Simulation summary

| Compound | Symmetry | Case | Theory | Remark | Result | measured |
|---|---|---|---|---|---|---|
| Sr2PtHfO6 | C2/m | electron carriers | r²SCAN + SOC | - | Seebeck coefficient at 900 K (doping 1e+18 per cm³) -736 μV/K; Seebeck coefficient at 900 K (doping 1e+19 per cm³) -538 μV/K; Seebeck coefficient at 900 K (doping 1e+20 per cm³) -340 μV/K; Seebeck coefficient at 900 K (doping 1e+21 per cm³) -155 μV/K | - |
| Li6PbI8 | Fm-3m | - | r²SCAN+rVV10 | - | calculated band gap 3.3 eV | - |
| FeNi9Ga2 | P4/mmm | - | DFT-r2SCAN | - | colour CIELAB (L*) 86; colour CIELAB (a*) -1; colour CIELAB (b*) 4; colour CIELAB (C*) 4 | - |
| GaVO4 | Cmcm | Ga(2p3/2) photoemission peak | DFT-HSE06 | - | binding energy from the valence band top 1111.82 eV | - |
| MgRh6As4 | P-6m2 | - | DFT-r2SCAN | - | calculated band gap 0.0 eV | - |
| ZrCoSi | Pnma | - | DFT-r2SCAN | - | mean linear thermal expansion at 300 K 7.7 ppm/K; mean linear thermal expansion from 300 to 1000 K 8.2 ppm/K; fully quasi harmonic thermal expansion at 300 K 8.0 ppm/K; electrons part of thermal expansion -0.1 ppm/K; mean Gruneisen parameter at 300 K 1.43; thermal pressure at 300 K 3.6 MPa/K | - |
| Cs2Ag2HfSe4 | C222 | - | DFT-r2SCAN | - | lattice constant a 6.334 Å; lattice constant b 14.49 Å; lattice constant c 6.314 Å; density 5.593 g/cm³; mean distance to the nearest neighbour 2.827 Å | - |
| Ag5(PO4)Te | P4/nmm | p-type conduction | HSE06 + SOC | - | highest power factor over relaxation time (300 K) 23 ×10¹⁰ W/(m K² s); highest power factor over relaxation time (600 K) 59 ×10¹⁰ W/(m K² s); highest power factor over relaxation time (900 K) 86 ×10¹⁰ W/(m K² s) | - |
| RbScSe2 | P6_3/mmc | - | r²SCAN+rVV10 | - | electron effective mass 0.72 m_e | - |
| La2TeS2 | P-3m1 | at 300 K | r²SCAN+rVV10 | - | frequency below which heat is carried (50%) 51 cm-1; frequency below which heat is carried (90%) 93 cm-1 | - |
| Fr2PuBr6 | P-3m1 | - | r²SCAN+rVV10 | - | sizes of spin moments (with spin-orbit coupling, Pu) 3.81 μB | - |
| Sc5PTe5 | C2/m | - | r²SCAN+rVV10 | - | interband ε2 (3 eV) 9.5; interband ε2 (5 eV) 7.8 | - |
| RhPt2Zn6 | C2/m | - | DFT-r2SCAN | - | states at the Fermi level 0.23 per eV per atom | - |
| Tl3BrCl2 | Immm | - | r²SCAN+rVV10 | - | formation energy -1.1 eV/atom | - |
| Na6WP4 | P6_3mc | - | HSE06 + SOC | - | undoped Seebeck coefficient (900 K) -76 μV/K | - |
| MgZnAl4 | Cmc21 | - | DFT-r2SCAN | - | width of hyperbolic range 0.00 eV; mean interband ε2 from 800 to 2500 nm 58 | - |
| K3Sc2InO6 | C2/m | - | DFT-r2SCAN | - | volume 14 Å³/atom | - |
| Cs2Li2PuTe4 | C2/m | - | r²SCAN+rVV10 | - | mean Bader basin volume (Cs) 39.9 Å³; mean Bader basin volume (Li) 4.0 Å³; mean Bader basin volume (Pu) 22.4 Å³; mean Bader basin volume (Te) 51.6 Å³ | - |
| LaIr | R-3m | - | DFT-PBEsol | - | density of states within about 0.2 eV of the Fermi level 0.914 states/eV per atom | - |
| CdS2O3·2H2O | P2_1/c | - | DFT-HSE06 | - | calculated least direct gap 4.89 eV | - |
| MgZn4Te5 | P3m1 | (11-20)-oriented surface | DFT-r2SCAN | - | surface energy 0.3 J/m2 | - |
| BeTe(110) with a Pd2Si overlayer | - | - | r²SCAN with HSE06 band edges | this method failed a lab check: a barrier's change between two contacts on one III–V crystal; this method failed a lab check: a barrier's change between two nitrides or other such compounds on Si or Ge | electron barrier 1.77 eV; hole barrier 0.641 eV | - |
| SiP | C2/m | - | DFT-HSE06 | - | calculated least direct gap 1.70 eV; calculated band gap with spin-orbit coupling 1.63 eV | SiP (Cmc21): band gap 1.71 eV |
| YGe2NbO8 | I-4m2 | - | DFT-r2SCAN | - | hole mass (harmonic mean over directions) 2.672 m_e | - |
| Ag3CrS4 | Pmn2_1 | - | DFT-r2SCAN | - | electrons per atom (filled shells, Ag 4d) 9.7; band centre from the Fermi level (filled shells, Ag 4d) -3.69 eV; electrons per atom (filled shells, Cr 3d) 4.9; band centre from the Fermi level (filled shells, Cr 3d) -2.88 eV; electrons per atom (filled shells, S 3p) 4.7; band centre from the Fermi level (filled shells, S 3p) -3.36 eV | - |
| Sc2CrSbO8 | Cmmm | - | r²SCAN+U | - | Curie Weiss temperature 2.9 K | - |
| La2InGa2 | P4/mbm | - | DFT-r2SCAN | - | resistivity times mean free path along worst axis 25.6 ×10⁻¹⁶ Ω m² | - |
| Sc4Ru7As6 | Im-3m | - | DFT-r2SCAN | - | magnetic moment 0.0 μB/atom | - |
| RbMoO(PO4)Cl | P4/nmm | - | r²SCAN+U | - | gap slope with pressure 17.9 meV/GPa; calculated gap slope with log volume -0.68 eV; calculated least direct gap slope with log volume -0.71 eV; log moment slope with log volume 0.06; hydrostatic bulk modulus 38.0 GPa | - |
| NbIrSn | F-43m | p-type conduction | HSE06 + SOC | - | highest power factor over relaxation time (with a coefficient of at least 100 microvolt per K, 300 K) 32 ×10¹⁰ W/(m K² s) | - |
| K2AgPbBr6 | P2_1/c | - | r²SCAN+rVV10 | - | plasma frequency 1.80 eV; rms Fermi velocity 4.25 ×10⁵ m/s; resistivity times mean free path 66.1 ×10⁻¹⁶ Ω m²; lowest plasma frequency 1.58 eV; highest plasma frequency 2.01 eV; resistivity times mean free path along best axis 58.4 ×10⁻¹⁶ Ω m² | - |
| Rb2NpBr4Cl2 | C2/m | - | r²SCAN+rVV10 | - | formation energy -2.0 eV/atom | - |